DFT results

Q: What does DFT (LDA) give for TiAl8 (I4/mmm, no. 139)?
A: The N(E) within ~0.2 eV of E_F is 0.569 states/eV per atom.

Task: estimate the TPSS result for Heusler TaNi2Ga.
Answer: N(E) within ~0.2 eV of E_F 0.536 states/eV per atom and mean Fermi velocity ⟨v_F⟩ 3.684 10⁵ m/s

Task: estimate the BEEF-vdW result for Ir3Co2 (Cmmm, no. 65).
Answer: N(E) within ~0.2 eV of E_F 1.114 states/eV per atom, degree of spin polarisation around E_F -6.52 % and maximum local spin moment 1.715 Bohr magnetons

Q: What does DFT-HSE06 give for YIrBi(10-10) (P-62m, no. 189) (13.1 Å film)?
A: The N(E) within ~0.2 eV of E_F is 0.460 states/eV per atom.

Task: estimate the PBEsol+SOC result for SrCaIr4Ge4 (Cmmm) (+1% biaxial strain in the (001) plane).
Answer: N(E) within ~0.2 eV of E_F 0.279 states/eV per atom

Q: What does M11-L give for LaNiAuGa (R3m, no. 160)?
A: The N(E) within ~0.2 eV of E_F is 0.720 states/eV per atom and the mean Fermi velocity ⟨v_F⟩ is 4.048 10⁵ m/s.

Q: What does DFT (LDA) give for Sc2SbSe (Pmmn, no. 59)?
A: The N(E) within ~0.2 eV of E_F is 0.505 states/eV per atom.

Q: What does DFT-PBEsol give for AlBiSe (Cmc21, no. 36)?
A: The N(E) within ~0.2 eV of E_F is 0.156 states/eV per atom.

Q: What does DFT-r2SCAN give for Y5FeAg4 (P4/mmm, no. 123)?
A: The N(E) within ~0.2 eV of E_F is 0.884 states/eV per atom, the degree of spin polarisation around E_F is -23.39 % and the maximum local spin moment is 2.432 Bohr magnetons.

Task: estimate the SOGGA11 result for Ce2Pt4ZnSn3 (P-4m2, no. 115) (-2.25% biaxial strain in the (110) plane).
Answer: N(E) within ~0.2 eV of E_F 1.915 states/eV per atom, degree of spin polarisation around E_F 60.68 % and maximum local spin moment 0.679 Bohr magnetons

Q: What does DFT (LDA) give for Cr2Mn3Al (P4/mmm) (+1.5% biaxial strain in the (100) plane)?
A: The N(E) within ~0.2 eV of E_F is 0.720 states/eV per atom.

Q: What does DFT-HSE06 give for Fe3Ge (Fm-3m, no. 225) (-1.2% uniaxial strain along [111])?
A: The N(E) within ~0.2 eV of E_F is 0.374 states/eV per atom, the degree of spin polarisation around E_F is -39.12 %, the maximum local spin moment is 2.977 Bohr magnetons, the strain energy E_s is -41.28 meV/atom and the uniaxial tensile stress (negative in compression) is 4.331 GPa.
Experimentally, unstrained Fe3Ge (Pm-3m) has an ordered moment of 2.2 μB (for Fe, magnetization and Mossbauer spectroscopy).